Calculated properties

According to DFT (PBE), Rb2ZnO2 (#139) has an average volume per atom of 24.2 Å3/atom. Measurements on Rb2ZnO2 (P21/c) find a volume of 21.15 Å³/atom (diffraction).
According to r2SCAN meta-GGA, AcPt2Si2 (C2/m) has an E_form of -1.08 eV per atom.
According to r²SCAN+rVV10, SeO2 (#19) has an average volume per atom of 14.4 Å3/atom. In experiments on SeO2 (P42/mbc), the volume is 14.75 Å³/atom (286 K, diffraction).
According to HSE06@PBE, PbSnTe2 (#166) has a calculated band gap of 0.53 eV.
At the r2SCAN meta-GGA level, Ca2CrN3 (#2) shows a r2SCAN high-frequency relative permittivity of 6.63.
At the a learned potential, which relaxed it where DFT didn't level, MgNiGa (Pnma) shows a volume V from ML-potential-only geometry optimization of 15.07 Å3/atom, a MLIP formation energy of the MLIP-relaxed structure of -0.315 eV per atom and an energy above hull after MLIP-only relaxation of 56 meV per atom.
At the r2SCAN meta-GGA level, ScInSi2Te6 (R3) shows a CBM effective mass of 0.49 m_e.
At the HSE06 hybrid DFT level, SrSn3S4 (#8) shows a calculated Eg (direct) of 1.74 eV.